Calculated properties

formula; space group; system; functional; remark; result; expt.
Eu2O2(CO3); Cmcm; -; DFT-HSE06; -; calculated band gap 3.27 eV; -
PrCoSn2; P21/m; (101) surface; DFT-r2SCAN; on (101), N next to Pr, H to Co and Pr; energy of NH3's fragments side by side in r2SCAN -1.16 eV; -
γ-indium(II) selenide; -; ε_[11-20] = -0.8%, uniaxial; mTASK; doubtful: the run may have ended in a false, metastable or unconverged electronic or spin state; calculated band gap 1.71 eV; unstrained InSe (R3m): band gap = 1.22 eV (modulated reflectance at room temperature)
zinc-blende boron monophosphide; -; -; DFT-r2SCAN; -; "gap slope with pressure -8.4 meV/GPa; calculated gap slope with log volume 1.43 eV; calculated least direct gap slope with log volume -1.49 eV; hydrostatic bulk modulus 169 GPa"; bulk modulus = 173 GPa (zinc blende, elastic measurements)